## CoMn2Ni6 (C2/m), on the lattice of CoPd2Ni6
r2SCAN results
net magnetization: 1.4 μB/atom

## CuSc$_2$PS$_2$ (R3m), temperature: 300
Boltzmann equation in PET-MAD, on a structure that the potential relaxed and DFT didn't results
average lattice thermal conductivity at 300 K from the Boltzmann transport equation with a machine-learned potential: 3.85 W/m-K
lattice thermal conductivity along the most conductive direction at 300 K from the Boltzmann transport equation with a machine-learned potential: 4.11 W/m-K
lattice contribution to the thermal conductivity at 300 K, minimized over direction (Boltzmann equation, ML interatomic potential): 3.34 W/m-K
lattice thermal conductivity anisotropy ratio κ$_{max}$/κ$_{min}$ at 300 K (BTE, machine-learned potential): 1.23
isotopically pure mean κ$_L$ at 300 K (MLIP, BTE): 3.87 W/m-K
average phonon broadening relative to mode frequency at 300 K from the BTE with a machine-learning force field: 2.50 %

## Sc$_2$Ni$_6$Si (C2/m)
r2SCAN results
maximum ρλ over the transport axes: 26.2 ×10⁻¹⁶ Ω m²

## CoCuSn$_8$ (C222), on the lattice of CuPtSn8
r2SCAN results
lowest zone-center optical phonon frequency (negative if imaginary): 36.92 cm⁻¹

## SrSiO$_3$ (Pm$\bar{3}$m), +3% uniaxial strain along [110]
PBEsol results
cell volume per atom: 10 Å^3/atom
expt.: unstrained SrSiO3 (C2/c): volume 14.87 Å³/atom (293 K, diffraction)

## HgI$_2$Cl (P1)
r²SCAN+D3(BJ) results
remark: doubtful
m$_h$* (harmonic average over directions): 1.853 m0

## CsNaLiSb (R3m)
r2SCAN results
ΔH$_f$: -0.6 eV/atom

## BaMnSnF$_6$ (P3)
r²SCAN+U and HSE06 results
highest infrared-active longitudinal optical mode frequency: 443 cm⁻¹

## CoPt$_7$ (I4/mmm), +1.6% biaxial strain in the (001) plane
PBEsol+DMFT results
largest local d moment surviving at long times in the paramagnet: 1.788 Bohr magnetons
maximum equal-time d-shell moment: 1.987 Bohr magnetons

## rock-salt GaN (Fm$\bar{3}$m), -3% biaxial strain in the (111) plane
PBEsol results
calculated lowest direct band-gap energy E$_{dir}$: 3.191 eV
expt.: unstrained GaN (wurtzite, P63mc): band gap 3.5 eV

## BaAg6Sn2 (P4/mmm)
r2SCAN results
cell volume per atom: 23 Å^3/atom

## B2 LiPd
r2SCAN results
Im ε$_{inter}$ at ħω = 3 eV: 8.4
Im ε$_{inter}$ at ħω = 5 eV: 3.6

## CaZnO2 (Pna21), Li on Zn's site, in the growth that favours it most
r²SCAN with HSE06 band edges results
E$_{form}$ at the VBM (q = +1): 0.87 eV
E$_{form}$ at the VBM (q = 0): 1.38 eV
E$_{form}$ at the VBM (q = -1): 2.53 eV

## Pb$_{0.733}$Cu$_{0.267}$S (Fm$\bar{3}$m), substitutionally disordered alloy
r²SCAN+rVV10 results
remark: The cell didn't keep the structure that is given, since its atoms moved up to 1.3 Å from their sites, so its values are those of a distorted form
cell volume per atom: 24 Å^3/atom

## NiPtSi$_2$ (P2$_1$/m)
r2SCAN results
shear modulus: 86 GPa
Young's modulus E: 224 GPa

## Zr$_2$MnB$_2$ (P4/mbm)
r2SCAN results
mean atomic spin moment of manganese including its induced spin density: 2.5 Bohr magnetons

## Ag9Zn2Sn (P4/mmm)
r2SCAN results
400–700 nm absorption cross section per volume of a sphere in water in the small-particle limit: 25 μm²/μm³
700–1350 nm absorption cross section per volume of a sphere in water in the small-particle limit: 1.6 μm²/μm³

## RbLiNd$_2$S$_4$ (Cmcm)
r²SCAN+rVV10 shifted to the HSE06 gap results
remark: 4f levels left out
calculated absorption threshold measured from the band-gap energy: 0.44 eV
lowest photon energy with direct absorption coefficient α$_{dir}$ ≥ 10 μm⁻¹: 3.44 eV
α$_{dir}$(589 nm): 0.00 per μm
ideal solar cell efficiency for a 0.5 μm thick absorber with direct absorption only: 3.8 %

## RhTeBr (C2/m), sheet, 1 layer
HSE06+BSE results
E$_b$^exc of the direct-exciton ground state: 0.686 eV

## GaAl2As3 (Cc), C on As's site, site 4a at 0.37 0.25 0.63, in the growth that favours it most
r²SCAN with HSE06 band edges results
E$_{form}$ at the VBM (q = 0): 2.04 eV
E$_{form}$ at the VBM (q = -1): 2.09 eV

## Pt$_3$SO$_3$ (R$\bar{3}$c)
SevenNet-l3i5 (machine-learned potential) results
bulk modulus B$_0$: 164 GPa

## La$_2$NiAu$_3$Ga$_4$ (P$\bar{4}$m2)
r2SCAN results
ΔH$_f$: -0.7 eV/atom

## Ti4CN3 (Pm-3m)
r2SCAN results
pressure shift rate of the highest-frequency vibrational mode: 3.0 cm-1/GPa
mode Grüneisen parameter γ(ω$_{max}$): 1.41
min. Grüneisen γ (modes ≥ 50 cm-1): 1.28
bulk modulus: 289 GPa

## monoclinic ZrO2 (P21/c), Hf on Zr's site next to Ti on Zr's site
HSE06 results
remark: shallow levels aren't counted
highest stable charge state q$_{max}$: 1 e
lowest stable charge state q$_{min}$: -2 e